[HSE12] Cs2La2SSe3 (P3m1), -0.75% biaxial strain in the (0001) plane: theoretical direct gap E_g,dir = 3.595 eV
[HSE06] rhombohedral SnAsS₃ (R-3): theoretical direct gap E_g,dir = 1.596 eV
[r²SCANh] rhombohedral diindium trisulfide (R-3c), +1.5% uniaxial strain along [0001]: theoretical direct gap E_g,dir = 1.779 eV [measured: unstrained In2S3 (β, I41/amd): smallest direct gap = 2.03 eV (300 K, optical)]
[HSE06] hexagonal magnesium boronitride (P6₃/mmc), +0.8% biaxial strain in the (10-10) plane: theoretical direct gap E_g,dir = 2.591 eV, strain energy E_s = 0.969 meV per atom, average in-plane stress (tensile positive) = 1.562 GPa
[HSE06] wakefieldite (yttrium vanadate): theoretical direct gap E_g,dir = 4.449 eV [measured: band gap = 3.5 eV (host of activated phosphor)]
[HSE06] tetragonal AuLa₂LiO₂Se₂ (P-4m2), +2.4% biaxial strain in the (001) plane, other dimensions held: theoretical direct gap E_g,dir = 2.008 eV
[r²SCAN0] chalcopyrite ZnGeAs2 (I-42d), +2.4% uniaxial strain along [100]: theoretical direct gap E_g,dir = 1.688 eV [measured: unstrained ZnGeAs2 (I-42d): band gap = 1.15 eV]
[HSE06+D3] triclinic C₉H₆AuClN₃PS₃ (P-1): theoretical direct gap E_g,dir = 4.222 eV, hole effective mass (harmonic mean over directions) = 2.835 mₑ
[r2SCAN] BaSrBi2S5 (Cm), +1.2% shear strain between [100] and [010]: theoretical direct gap E_g,dir = 1.728 eV
[HSE06] monoclinic Hg₃Cd₂STe₄ (Cm), -2.4% uniaxial strain along [010], other dimensions held: theoretical direct gap E_g,dir = 0.349 eV
[HSE06] tetragonal Ga₄As₂BiP (I-4), +0.8% biaxial strain in the (110) plane: theoretical direct gap E_g,dir = 0.561 eV
[WC] YTeCl, nanosheet: theoretical direct gap E_g,dir = 2.261 eV
[PBEsol] tetragonal magnesium cadmium telluride MgCd₃Te₄ (P-4m2), on the lattice of MgZn3Te4: theoretical direct gap E_g,dir = 1.485 eV
[QSGW] PbS2 (P63mc): theoretical direct gap E_g,dir = 1.123 eV
[PBEsol+D3] cubic rubidium silver lanthanum chloride Rb₂AgLaCl₆ (Fm-3m): theoretical direct gap E_g,dir = 3.588 eV
[HSE06] In5AlP6 (P-4m2): theoretical direct gap E_g,dir = 1.718 eV
[HSE06] vacancy-ordered double perovskite cesium hexabromozirconate: theoretical direct gap E_g,dir = 4.051 eV [measured: Cs2ZrBr6 (Fm-3m): optical gap = 3.76 eV (nanostructure, UV-visible absorption onset)]
[r2SCAN] rhombohedral LaGaO3 (R-3c), at 5 GPa: theoretical direct gap E_g,dir = 4.835 eV [measured: LaGaO3 (orthorhombic perovskite, Pnma) at ambient pressure: band gap = 4.4 eV]
[PBEsol] orthorhombic indium copper lead sulfide InCuPbS₃ (Ama2): theoretical direct gap E_g,dir = 0.654 eV
[r²SCAN+D4] tetragonal carbon dioxide (P4₂/mnm): theoretical direct gap E_g,dir = 7.691 eV
[HISS] monoclinic rubidium lead cadmium telluride Rb₂PbCd₂Te₄ (C2/m), on the lattice of Rb2PbCd2Se4: theoretical direct gap E_g,dir = 1.967 eV
[HSE06] B1 lead monotelluride, +2.4% shear strain between [110] and [001]: theoretical direct gap E_g,dir = 1.164 eV, strain energy E_s = 0.975 meV per atom, shear stress = 0.377 GPa [measured: unstrained PbTe (rocksalt, Fm-3m): smallest direct gap = 0.32 eV (300 K)]
[GW (G₀W₀@PBE)] C12O12Ru4S4 (I-43m), at 1.5 GPa: theoretical direct gap E_g,dir = 4.266 eV
[B3LYP] BiSb3S2Se2Te2 (Cm): theoretical direct gap E_g,dir = 0.470 eV
[PBE0] tetragonal In₂ZnSiN₄ (I-42m), on the lattice of ZnIn2GeN4: theoretical direct gap E_g,dir = 2.769 eV
[HISS] LaCsSe2 (R-3m): theoretical direct gap E_g,dir = 3.572 eV
[HSE06] monoclinic sodium aluminum selenide NaAlSe₂ (C2/c), +1.6% biaxial strain in the (001) plane, other dimensions held: theoretical direct gap E_g,dir = 3.551 eV
[DD-r²SCANH] trigonal scandium tin telluride ScSnTe₃ (P-31m): theoretical direct gap E_g,dir = 1.145 eV
[r²SCAN+D3(BJ)] trigonal Al₂Mg₂Se₃Te₂ (P-3m1), nanosheet, 1 layer: theoretical direct gap E_g,dir = 2.841 eV
[r2SCAN] monoclinic yttrium sesquioxide, +4.5% biaxial strain in the (010) plane, other dimensions held: theoretical direct gap E_g,dir = 4.558 eV [measured: unstrained Y2O3 (bixbyite, Ia-3): band gap = 5.5 eV]
[PBEsol] cubic NaCs₂NF₆ (Fm-3m), at 6 GPa: theoretical direct gap E_g,dir = 2.986 eV
[GLLB-SC] monoclinic ZnMg₃SeTe₃ (Cm), -0.75% biaxial strain in the (100) plane: theoretical direct gap E_g,dir = 2.998 eV